At the r²SCAN+rVV10 level, Ga₃CrTe₆ (R-3m) shows a largest atomic moment of 3.43 μB, a magnetisation of 0.13 T, a size of the spin polarisation at Fermi level of 55 % and a lead of parallel spins over the best other order of 6 meV per magnetic atom.

At the r²SCAN+U level, Tl2Ni3F8 (C2/m) (remark: the magnetic order is undecided) shows a largest atomic moment of 1.74 μB, a magnetisation of 0.34 T and a lead of parallel spins over the best other order of 0.0 meV per magnetic atom.

According to r2SCAN, Ni₃CrTh₈Si₂O₁₄ (Amm2) (remark: the magnetic order is undecided) has a largest atomic moment of 2.74 μB, a magnetisation of 0.11 T, a size of the spin polarisation at Fermi level of 6 % and a lead of parallel spins over the best other order of 0.0 meV per magnetic atom.

According to r²SCAN+U, LiVO₂ (I4₁/amd) has a largest atomic moment of 1.51 μB and a magnetisation of 0.00 T.

According to r²SCANh, NiCoO₃ (R3) has a largest atomic moment of 1.56 μB, a magnetisation of 0.27 T and a lead of parallel spins over the best other order of 11 meV per magnetic atom.

At the r2SCAN level, Ta₃V₂CrC (Fd-3m) (remark: the magnetic order is undecided) shows a largest atomic moment of 0.26 μB, a magnetisation of 0.08 T, a size of the spin polarisation at Fermi level of 10 % and a lead of parallel spins over the best other order of 2 meV per magnetic atom.

According to r2SCAN, LiCrTiO₄ (lithium chromium titanate) (P4₃22) has a largest atomic moment of 2.35 μB, a magnetisation of 0.00 T and a lead of parallel spins over the best other order of -35 meV per magnetic atom.

At the r²SCAN+rVV10 level, Zn₃NiS₅ (P2₁) shows a largest atomic moment of 1.35 μB, a magnetisation of 0.00 T and a lead of parallel spins over the best other order of -107 meV per magnetic atom.

At the r²SCAN+U level, CuMn₂O₆ (P-31m) shows a largest atomic moment of 2.52 μB, a magnetisation of 0.41 T, a size of the spin polarisation at Fermi level of 100 % and a lead of parallel spins over the best other order of -67 meV per magnetic atom.

According to r²SCAN+U, CuTi₁₁O₂₄ (C222) (remark: the magnetic order is undecided) has a largest atomic moment of 0.51 μB, a magnetisation of 0.03 T and a lead of parallel spins over the best other order of 0.0 meV per magnetic atom.

According to r²SCAN+U+rVV10, Fe₈O₉(OH)₆ (C2) has a largest atomic moment of 3.97 μB.

At the r2SCAN level, PaOs₂Si₂ (I4/mmm) (remark: the magnetic order is undecided) shows a largest atomic moment of 0.18 μB, a magnetisation of 0.03 T, a size of the spin polarisation at Fermi level of 18 % and a lead of parallel spins over the best other order of 1 meV per magnetic atom.

According to r2SCAN, Ti4MnGa3 (P4/mmm) has a largest atomic moment of 3.46 μB, a magnetisation of 0.03 T, a size of the spin polarisation at Fermi level of 39 % and a lead of parallel spins over the best other order of 15 meV per magnetic atom.

At the r²SCAN+U level, Na4Ni5O10 (P-1) (remark: the magnetic order is undecided) shows a largest atomic moment of 1.66 μB, a magnetisation of 0.00 T and a lead of parallel spins over the best other order of -4 meV per magnetic atom.

At the r2SCAN level, CeB₂C (R-3m) shows a largest atomic moment of 0.61 μB, a magnetisation of 0.00 T, a size of the spin polarisation at Fermi level of 0.00 % and a lead of parallel spins over the best other order of -10 meV per magnetic atom.

According to r2SCAN, FeCuSb (R3m) has a largest atomic moment of 3.09 μB, a magnetisation of 0.00 T, a size of the spin polarisation at Fermi level of 0.00 % and a lead of parallel spins over the best other order of -119 meV per magnetic atom. As measured, FeCuSb (P4/nmm) has an ordered moment of 1.5 μB (for Fe, neutron powder diffraction) and a saturation moment per atom of 0.5667 μB (polycrystal, 2 K, SQUID magnetometry).

At the r2SCAN level, La₄Fe₆O₁₅ (Cm) shows a largest atomic moment of 3.66 μB and a lead of parallel spins over the best other order of -205 meV per magnetic atom.

At the r2SCAN level, ZrFe₄Ge₂ (Pnnm) shows a largest atomic moment of 2.70 μB, a magnetisation of 1.15 T, a size of the spin polarisation at Fermi level of 4 % and a lead of parallel spins over the best other order of 39 meV per magnetic atom.

At the r²SCAN+rVV10 level, Cu2Sn2O5 (P1) shows a largest atomic moment of 0.60 μB, a size of the spin polarisation at Fermi level of 0.00 % and a lead of parallel spins over the best other order of -32 meV per magnetic atom.

According to r²SCAN+rVV10, ScNbF₇ (P4₂/mnm) (remark: the magnetic order is undecided) has a largest atomic moment of 0.50 μB, a magnetisation of 0.05 T and a lead of parallel spins over the best other order of -3 meV per magnetic atom.

According to r²SCAN+U, VOF₂ (vanadyl difluoride) (Cc) (remark: the magnetic order is undecided) has a largest atomic moment of 0.78 μB, a magnetisation of 0.24 T and a lead of parallel spins over the best other order of 0.0 meV per magnetic atom.

At the r²SCAN+U level, Li₂Co(PO₄)F (Pnma) shows a largest atomic moment of 2.61 μB, a magnetisation of 0.00 T and a lead of parallel spins over the best other order of -5 meV per magnetic atom.

At the r²SCAN+U level, BiNiO3 (P-1) shows a largest atomic moment of 1.66 μB, a magnetisation of 0.00 T and a lead of parallel spins over the best other order of -57 meV per magnetic atom. When BiNiO3 (P-1) is measured, the ordered moment is 1.76 μB (for Ni, 5 K, neutron powder diffraction).

At the r2SCAN level, Fe₆ZnAlC₂ (R-3m) shows a largest atomic moment of 2.33 μB, a magnetisation of 0.02 T, a size of the spin polarisation at Fermi level of 6 % and a lead of parallel spins over the best other order of -80 meV per magnetic atom.